Calculated properties

According to r2SCANh, orthorhombic magnesium silicon nitride has an ε(0) of 8. As measured, MgSiN2 (Pna21) has a static permittivity of 10 (powder). According to DFT-r2SCAN, GaCo5B2 in Immm has a magnetic polarization J of 0.89 T and a spin polarization ratio at the Fermi level of -35 %. At the DFT-r2SCAN level, PtRh3Y3LaSbTe3 in Amm2 shows a rigidity modulus of 43 GPa and a modulus of elasticity of 113 GPa. According to DFT-r2SCAN, the (011) surface of CaSe2O5 in Pbca (ending in half a plane of O over half a plane of O and Se) has an occupied surface-state energy referenced to the valence band top of 0.43 eV, a depth of empty surface states below the conduction band minimum of 0.41 eV and an isotropic surface stress f (tensile positive) of 0.2 N/m. According to DFT-HSE06, an O self-interstitial in TiAl4O8 in C2/m has a (+/2+) defect level above the top of the valence band of 0.95 eV, a (+/2+) defect level below the bottom of the conduction band of 3.22 eV, a (0/+) defect level above the top of the valence band of 1.46 eV, a (0/+) defect level below the bottom of the conduction band of 2.71 eV, a (2-/0) defect level above the top of the valence band of 2.48 eV and a (2-/0) defect level below the bottom of the conduction band of 1.70 eV. According to r2SCAN with HSE06 band edges, a Ti-on-Sn antisite defect in Sn2TiO4 in P4_2/mbc (in the growth that favours it most) (remark: further charges may be stable) has a formation energy E_f of the defect with charge +1 for a Fermi level at the top of the valence band of 1.14 eV. At the DFT-PBEsol level, Fe4HfMg in F-43m shows a lowest Γ-point phonon frequency excluding acoustic modes (imaginary reported as negative) of 158.1 cm⁻¹. According to r2SCAN+rVV10, C16H16 in P2_1/c has an n-type DOS effective mass of 2.0 m₀, a conduction band effective density of states Nc at 300 K of 6.8e+19 per cm³, a ΔE to next CB of 0.24 eV, an effective hole mass of 2.1 m₀, a hole density-of-states effective mass of 3.0 m₀ and a hole effective density of states (Nv) at 300 K of 1.3e+20 per cm³. According to DFT-r2SCAN, In8SrLi4 in I4/mmm has a real part of the relative permittivity at 633 nm of -15 and an imaginary dielectric function ε2(633 nm) of 22. At the r2SCAN+rVV10 level, Bi3Se4 in R-3m shows an exfoliation energy (E_exf) of 19.0 meV Å⁻², an E_exf per atom of 44 meV per atom, a monolayer density of states at the Fermi level of 0.31 per eV per atom, a monolayer WF of 4.65 eV and a monolayer thickness between outermost atomic centers of 9.99 Å. According to WC, GaCsTe2 in Ama2 has a theoretical minimum vertical band gap of 1.518 eV. At the DFT-HSE06 level, Ru6Al5P in Immm shows a heat of formation of -0.9 eV/atom. At the DFT-r2SCAN level, Zn3PdLa2 in Pmm2 shows a ħω_p of 3.60 eV, a Fermi velocity vF (rms) of 4.03 ×10⁵ m/s, a resistivity–mean free path product (ρλ) of 17.0 ×10⁻¹⁶ Ω m², a minimum unscreened plasma frequency of 2.98 eV, a maximum plasma energy ħω_p of 3.96 eV and a best-axis ρλ of 14.6 ×10⁻¹⁶ Ω m². At the DFT-r2SCAN level, K2N3Br in P4/mbm shows an energy separation between the two highest valence bands of 0.47 eV. According to DFT-r2SCAN, ScTa2C2 in C2/c has an average Sc Bader charge of 1.60 e, an average Ta Bader charge of 1.28 e and an average C Bader charge of -2.08 e. At the DFT-r2SCAN level, Be2Sr3Ba3O8 in C2 shows an atomic volume of 16 Å³/atom. At the DFT-r2SCAN level, Lu4Ba3O9 in R3 shows a specific heat capacity at 300 K of 0.276 kJ/(kg K). At the r2SCAN shifted to the HSE06 gap level, NaPbYF6 in P42nm shows a direct absorption edge (α = 1 μm⁻¹) of 6.59 eV, a theoretical absorption onset energy minus bandgap of 0.00 eV, a direct absorption edge (α = 10 μm⁻¹) of 6.62 eV, a direct optical absorption coefficient α at λ = 589 nm of 0.00 per μm and a theoretical maximum power conversion efficiency of a 0.5 μm thick solar cell from direct absorption of 0.0 %. At the DFT-HSE06 level, CoRh2F11 in Iba2 shows a theoretical Eg (one spin channel) of 3.83 eV. According to r2SCAN+rVV10 with HSE06 band edges, a PbI2/ZrSe3 heterobilayer (remark: this method failed a lab check: barrier for holes) has a valence band step from PbI2 to ZrSe3 of 1.004 eV. According to DFT-r2SCAN, the (131) surface plane of Ga2NiLa in Cmmm (no spin) has a surface energy of 1.1 J/m^2. According to DFT-HSE06, CuYFr2Br6 in Fm-3m has a theoretical VBM–CBM gap of 4.1 eV. At the DFT-HSE06 level, Sn3S2Te in Immm (on the lattice of Pb3S2Te) shows a theoretical VBM–CBM gap of 0.0 eV. According to HSE06+D3, wadeite-type potassium tetrasilicate has an a-axis lattice constant of 6.554 Å and a c lattice constant of 9.488 Å. As measured, it has a = 6.612, c = 9.51 Å (high-pressure phase K2SiSi3O9). According to DFT-r2SCAN, Zn4RuSc in F-43m has an interband imaginary permittivity ε″ at 3 eV of 24 and an interband imaginary permittivity ε″ at 5 eV of 6.8. According to r2SCAN+rVV10, NaKS3 in Cmc2_1 has an E above hull of 13 meV per atom, an atomization energy per atom of 3.15 eV/atom and a mass density of 2.13 g/cc. According to DFT-HSE06, IrO2 in P42/mnm has a net magnetization of 0.3 Bohr magnetons per atom. At the DFT-PBEsol level, Sr2Ba2AsSbI2 in P2/m shows a lowest Γ-point phonon frequency excluding acoustic modes (imaginary reported as negative) of 24.62 cm⁻¹. According to PBE0, Sb substituting for S (site 4 of 5) in 15R-ZnS in R3m (20% Sb) (remark: doubtful) has a net μ_spin per cell of 0.000 μB and a largest local magnetic moment (spin contribution) of 0.000 μB. At the r2SCAN+U+rVV10 level, CoCl2·2H2O in C2/m shows a minimum O–H interatomic distance of 0.97 Å, a minimum Co–O interatomic distance of 2.03 Å and a minimum H–Cl interatomic distance of 2.19 Å. At the r2SCAN+rVV10 with HSE06 band edges level, a F atom occupying a Te lattice site in potassium tritelluride in Pnma (site 4c at 0.24 0.25 0.79) shows a (-/0) defect level above the top of the valence band of 0.57 eV and a (-/0) defect level below the bottom of the conduction band of 0.69 eV. According to DFT-HSE06, Pt_i diffusion in yttrium fluoride in Pnma (orthorhombic, net charge 0) has a migration barrier along [0 1 0] of 1.00 eV.